First-principles data

Crystal & Symmetry & Case & Method & Remark & V/N [A^3/atom] & lab value \\
\hline
MgTa2O6 & Amm2 & - & MACE-MPA-0 (machine-learned potential) & - & 17.7 & MgTa2O6 (P42/mnm): volume = 11.38 Å³/atom (diffraction) \\
B2 PdAl & Pm-3m & - & SG4 & - & 14.1 & - \\
BaZn2GaSn & I4mm & - & r²SCAN & - & 23.8 & - \\
MgHfRhPd & F-43m & - & r²SCAN & - & 16.4 & - \\
LaCu2O4 & C2/c & - & r²SCAN & - & 12.0 & - \\
C7H10N2O2 & P-1 & - & r²SCAN+rVV10 & - & 8.8 & volume = 9.67 Å³/atom (293 K, diffraction) \\
CoPd6Pt & C2/m & - & r²SCAN & - & 14.6 & - \\
WMoSe4 & Cm & at 2 GPa & GFN1-xTB (tight binding) & doubtful: it relaxed to a cell whose proportions differ from the given one's by over 8% & 18.5 & - \\
FeBi3O7 & C2221 & - & rMS-RPBEl & not the ground state & 14.0 & - \\
Ga5N3Sb2 & R3m & - & r²SCAN & - & 17.0 & - \\
H6O2ICl & R3m & - & HSE06+D3 & - & 14.5 & - \\
NiSc2O3(O2) & C2/c & - & r²SCAN+U & - & 10.7 & - \\
La8RuAg2N & P-1 & - & r²SCAN & - & 30.1 & - \\
AuS2Br & C2221 & - & r²SCAN+rVV10 & - & 25.9 & - \\
Sr2Au2Zn3 & C2/m & - & r²SCAN & - & 22.9 & - \\
Rb2KZrSeClF4 & P4mm & - & r²SCAN & - & 25.7 & - \\